Crystal, Space group, Case, Functional, Remark, Result, expt.
K3NaCr2Cl9, P-3m1, -, r²SCAN+U+rVV10, -, Cr quadrupolar coupling constant CQ (absolute value) 20.1 MHz; highest pure quadrupole resonance frequency of chromium 10.0 MHz, -
barium protactinium arsenide (Ba2PaAs3), C2/m, -, HSE06 hybrid DFT, -, calculated band gap Eg 1.17 eV, -
calcium aluminum arsenide (Ca3AlAs3), Pnma, -, r²SCAN with spin–orbit coupling, "The undoped crystal's own electrons and holes change the coefficient by 10 μV/K or more up to 10¹⁸ per cm³ at 900 K, and the second set's often at heavier doping and lower temperature too. Those values hang on the gap, and on giving electrons and holes the same relaxation time. r2SCAN usually makes a gap too narrow. HSE06 gives these bands a gap of 1.26 eV", thermoelectric power of the undoped crystal at 600 K -449 uV/K; thermoelectric power of the undoped crystal at 900 K -389 uV/K, -
europium fluorochloride, P4/nmm, -, r2SCAN meta-GGA, -, rms vibrational amplitude of europium along a single axis at T = 298 K 0.093 Å; rms vibrational amplitude of chlorine along a single axis at T = 298 K 0.109 Å; rms vibrational amplitude of fluorine along a single axis at T = 298 K 0.103 Å, -
forsterite (magnesium orthosilicate), -, -, HSE06+D3, -, a 10.069 Å; b 5.916 Å; c lattice constant 4.717 Å, "a = 10.198, b = 5.983, c = 4.753 Å (neutron powder diffraction, on the paper's own axes)"
nickel germanide (NiGe4), I4/mmm, -, r2SCAN meta-GGA, -, DOS at EF 0.39 per eV per atom, -
potassium trichlorostannate, Pnma, -, r²SCAN+rVV10, -, formation energy relative to the convex hull 2 meV atom⁻¹; crystal binding energy relative to isolated atoms 3.33 eV atom⁻¹; density ρ 3.19 g/cc; formation energy with SOC -1.662 eV atom⁻¹, -
BaSrCdSbP, Cmc21, -, r²SCAN+rVV10, -, Sr quadrupolar coupling constant CQ (absolute value) 15.4 MHz; highest pure quadrupole resonance frequency of strontium 2.53 MHz; principal EFG component Vzz at the Cd site -5.60 ×10²¹ V/m²; quadrupole asymmetry parameter for cadmium 0.40; principal EFG component Vzz at the Sb site -21.9 ×10²¹ V/m²; quadrupole asymmetry parameter for antimony 0.64, -
Zn-Pt-In compound ZnPt2In, Pmm2, under biaxial strain of +1% in the (010) plane, DFT (PBEsol), -, minimum optical phonon frequency ω_min at the Γ point (imaginary modes negative) 55.75 1/cm, -
K3HCl2, P-3m1, [11-20] axis strained uniaxially by -0.75%, r2SCAN meta-GGA, -, a 4.317 Å; c lattice constant 10.65 Å; density ρ 1.836 g/cc; average distance from each atom to its closest neighbor 3.025 Å; min. Cl–1NN distance 3.114 Å; distance from chlorine to the furthest atom in its first coordination sphere 3.118 Å, -
La-Cu-Sn compound La6Cu2Sn7, C2/m, -, r2SCAN meta-GGA, -, elastic constant C46 -11.6 GPa, -
wurtzite beryllia, -, O-site vacancy (V_O), PBE0, -, metastable acceptor ionization energy (0/-) 8.96 eV; metastable charge-state transition level (-/2-) referenced to the VBM 8.63 eV; metastable charge-state transition level (2-/3-) referenced to the VBM 9.33 eV, -
MoPt2Au2, P-3m1, "+2% uniaxial strain along [1-100], other dimensions held", DFT (PBEsol), -, minimum optical phonon frequency ω_min at the Γ point (imaginary modes negative) 30.71 1/cm, -
Ca3Ac2Sb3O14, C2/m, -, HSE06 hybrid DFT, -, calculated single-spin-channel band gap 4.14 eV, -
TiGeO4, P21, 2 + 2 superlattice, GLLB-SC, -, conduction-band effective mass 2.81 m₀, -
AgNiF3, Pnma, -, r²SCAN+U, -, antiferromagnetic-to-paramagnetic transition temperature 139 K; T_MFA 194 K; Curie-Weiss temperature θCW -201 K; width of the magnon spectrum 50 meV; maximum magnon velocity v_max 17 km/s, -
potassium thallium selenide (KTlSe2), I4/mcm, -, HISS, -, calculated largest gap near EF 2.362 eV; calculated energy gap between occupied and unoccupied states 2.362 eV, -
tetragonal BPO4(100) covered by cubic TaN(100), -, -, r²SCAN+rVV10, -, shortest interatomic distance across the interface 2.04 Å; interface dipole barrier -1.98 eV, -
copper chromium oxide (Cu6CrO8), Fm-3m, -, Boltzmann equation in r²SCAN+U, -, off-diagonal share of the phonon thermal conductivity at 300 K in an r2SCAN+U BTE calculation 2.60 %; mean relative phonon linewidth at 300 K (r2SCAN+U) 1.4 %, -
InSbSe3, Pnma, -, HSE06+D3, -, calculated band gap Eg 1.49 eV, band gap 0.92 eV (optical measurement)
cesium magnesium bismuth selenide (CsMg2BiSe), Cmcm, (010) surface plane, r²SCAN+rVV10, -, surface formation energy 0.31 J m-2, -
C15H17CuN5O, P21, -, r²SCAN+rVV10 shifted to the HSE06 gap, -, refractive index at 14° from [001] at a wavelength of 589 nm 1.78; real part of the refractive index for E ∥ b at 589 nm 1.99; refractive index at 589 nm for light polarized at 29° to a 2.13, -
Li4SeO5, C2/c, H interstitial (H_i), r²SCAN with HSE06 band edges, -, charge-state transition level (+/0) referenced to the VBM 3.17 eV; donor ionization energy (+/0) 1.64 eV; acceptor ionization energy (0/-) 3.63 eV; charge-state transition level (0/-) under the CBM 1.18 eV, -
Mg3Cu3S4Te2, P3m1, at 2 GPa, PET-OMat-S (machine-learned potential), without LO-TO splitting, highest Γ-point phonon frequency 403 1/cm, -